Computed values

Formula & Symmetry & System & Functional & Remark & Result & experiment \\
\hline
Ag$_{2}$PbBr$_{4}$ & C2/m & +1.5% biaxial strain in the (010) plane, other dimensions held & DFT (LDA) & - & calculated E$_{g}$^dir 2.294 eV & - \\
Tl$_{2}$CdMnBr$_{6}$ & R-3 & - & r2SCAN+U+rVV10 & - & calculated band-gap energy 2.45 eV & - \\
Sr2MgWO6 & I4/m & N on O's site, site 4e at 0 0 0.26 & r2SCAN with HSE06 band edges & further charges may be stable & zero-phonon energy for electron capture at a centre of charge 0 2.82 eV; lattice relaxation energy for electron capture by the 0 charge state 1.45 eV; average vibrational quantum for electron capture by a centre of charge 0 55 meV; Huang–Rhys factor (lower bound) for electron capture in the 0 charge state 26.5; classical barrier height E$_{b}$ for radiationless electron capture at defect charge 0 0.32 eV; luminescence band maximum for radiative capture of an electron by the defect with charge 0 1.37 eV & - \\
Tl4ZrS4 & P-1 & - & r2SCAN+rVV10 & - & elastic constant C$_{24}$ -1.1 GPa; elastic constant C$_{25}$ -0.1 GPa; elastic constant C$_{26}$ -6.1 GPa; elastic constant C$_{34}$ 0.9 GPa; elastic constant C$_{35}$ -4.6 GPa; elastic constant C$_{36}$ -0.8 GPa & - \\
Bi$_{3}$Ga$_{5}$O$_{12}$ & Ia-3d & V$_\text{O}$ center, in the growth that favours it most & r2SCAN with HSE06 band edges & further charges may be stable & E$_{form}$ at the VBM (q = +2) -1.99 eV; E$_{form}$ at the VBM (q = +1) 0.30 eV; E$_{form}$ at the VBM (q = 0) 2.26 eV & - \\
Ta2Co2GaSb & I-42d & - & DFT-r2SCAN & - & E$_{hull}$ 0.0 meV/atom; cohesion energy 5.47 eV per atom; calculated density 11.41 g/cm³; spin-orbit-corrected formation energy per atom -0.338 eV per atom & - \\
In$_{3}$Te & Imm2 & - & r2SCAN+rVV10 & - & average QTAIM atomic volume of In 26.6 Å³; average QTAIM atomic volume of Te 35.5 Å³ & - \\
Sc$_{3}$RhO & I4/mcm & - & DFT-r2SCAN & - & reflectance at 450 nm 48 %; reflectance at 550 nm 40 %; reflectance at 633 nm 37 %; reflectance at 650 nm 38 % & - \\
MgSnAsP & Cc & - & DFT-HSE06 & - & calculated band-gap energy 1.65 eV & - \\
Sr$_{2}$AgCl$_{6}$ & P2$_{1}$/c & - & r2SCAN+rVV10 shifted to the HSE06 gap & - & calculated blueshift of the absorption onset from the bandgap 0.18 eV; direct absorption onset at α = 10 μm⁻¹ 1.78 eV; direct-transition absorption coefficient α(589 nm) 0.00 per μm; photovoltaic efficiency limit of a 0.5 μm film from direct optical transitions 19.3 % & - \\
quartz (silica) & P3$_{2}$21 & S$_\text{O}$–Sn$_\text{Si}$ complex & DFT-HSE06 & - & binding energy ((S$_\text{O}$-Sn$_\text{Si}$)$^{+}$ formed from S$_\text{O}^{+}$ + Sn$_\text{Si}^{0}$, isolated defects minus complex) 0.65 eV; binding energy ((S$_\text{O}$-Sn$_\text{Si}$)$^{0}$ formed from S$_\text{O}^{0}$ + Sn$_\text{Si}^{0}$, isolated defects minus complex) 0.86 eV & - \\
BaNi4Bi12 & Im-3 & - & r2SCAN+rVV10 & - & reflectance at 450 nm 62 %; reflectance at 550 nm 60 %; reflectance at 633 nm 65 %; reflectance at 650 nm 66 % & - \\
Fe$_{6}$GaAl & P4/mmm & - & r2SCAN+rVV10 & - & density of states within about 0.4 eV of the Fermi energy 0.437 states/eV per atom; spin polarization ratio near the Fermi energy -45.65 %; maximum local spin moment 2.572 μB & - \\
V$_{2}$SiO$_{5}$ & Fddd & - & r2SCAN+U & - & √⟨u²⟩ per Cartesian component for V at 0 K 0.038 Å; √⟨u²⟩ per Cartesian component for Si at 0 K 0.039 Å; √⟨u²⟩ per Cartesian component for O at 0 K 0.056 Å & - \\
MgZrSe$_{2}$ & P6$_{3}$/mmc & - & vdW-DF2 & - & enthalpy of formation -1.21 eV per atom & - \\
Bi$_{2}$MgO$_{5}$ & Pbca & F$_\text{O}$ center, site 8c at 0.32 0.17 0.27 & r2SCAN with HSE06 band edges & further charges may be stable & (+/0) charge transition level above the VBM 1.65 eV; (+/0) charge transition level below the CBM 0.02 eV & - \\
AgMn$_{4}$S$_{8}$ & F-43m & - & DFT-HSE06 & - & calculated energy gap for one spin direction 1.81 eV & - \\
TaSSe & - & As$_\text{S}$ center in a sheet, 1 in 12 & DFT (LDA) & - & work function Φ 5.91 eV & - \\
Tb$_{7}$FeI$_{12}$ & R-3 & - & r2SCAN+rVV10 & - & CBM effective mass 1.90 mₑ & - \\
Ta$_{2}$WCo$_{9}$ & P4/mmm & - & DFT-r2SCAN & - & average interband ε₂ between 800 and 2500 nm 29 & - \\
CdTiTeO6 & P312 & - & DFT (LDA) & - & CBM effective mass 0.45 mₑ & - \\
manganese germanium nitride (MnGeN$_{2}$) & P6$_{3}$/mmc & on the lattice of CoGeN2 & DFT-r2SCAN & - & density of states within about 0.2 eV of the Fermi energy 0.261 states/eV per atom; spin polarization ratio near the Fermi energy 2.11 %; maximum local spin moment 2.629 μB & unstrained MnGeN2 (phase not stated): ordered moment 4.8 μB (for Mn, 4.2 K) \\
TaCo$_{3}$ & P6$_{3}$/mmc & - & r2SCAN, at 300 K with vibrations & - & V(300 K) from r2SCAN with phonon contributions 12.05 Å^3/atom & TaCo3 (Pm-3m): volume 12.36 Å³/atom (diffraction) \\
Sr$_{2}$MgAg$_{3}$Sn$_{4}$ & P-4m2 & - & DFT-r2SCAN & - & calculated band gap with SOC 0.00 eV & - \\
α-zinc pyrovanadate & C2/c & Vac$_\text{O}$ center, site 8f at 0.22 0.42 0.11, in the growth that favours it most & r2SCAN with HSE06 band edges & further charges may be stable & E$_{form}$ at the VBM (q = +2) -3.93 eV; E$_{form}$ at the VBM (q = +1) -1.53 eV & - \\
L21 Ru$_{2}$TiSn & - & at 300 K & DFT-r2SCAN & - & 50% quantile of the κ$_{L}$-weighted phonon frequency distribution 110 cm-1; 90% quantile of the κ$_{L}$-weighted phonon frequency distribution 211 cm-1 & - \\
HfNb2Mo5 & I4/mmm & - & DFT-HSE06 & - & V/N 16.5 Å^3/atom & - \\
NaTmS$_{2}$ & R-3m & - & DFT-r2SCAN & - & electron DOS effective mass 1.4 mₑ; N$_{c}$ at 300 K 4.1e+19 per cm³; energy distance from the lowest conduction band to the next 2.77 eV; hole effective mass m$_{p}$* 0.92 mₑ; valence-band density-of-states effective mass 1.9 mₑ; valence band effective density of states N$_{v}$ at 300 K 6.3e+19 per cm³ & - \\
YRuRhP$_{2}$ & I-4m2 & - & DFT-r2SCAN & - & Y 4d projected DOS at the Fermi level (states/eV per Y atom) 0.40; Ru 4d projected DOS at the Fermi level (states/eV per Ru atom) 0.57; Rh 4d projected DOS at the Fermi level (states/eV per Rh atom) 0.33; P 3p projected DOS at the Fermi level (states/eV per P atom) 0.16 & - \\
Au8In & I4/mmm & -2.25% uniaxial strain along [110] & DFT-r2SCAN & - & V/N 17.9 Å^3/atom & - \\
MgNbRuGa & F-43m & - & DFT-HSE06 & - & calculated band-gap energy 1.01 eV & - \\
La$_{3}$Cu$_{4}$P$_{4}$F$_{2}$ & I4/mmm & - & DFT-r2SCAN & - & λ at the reflectance dip 440 nm; dip reflectance 39 % & - \\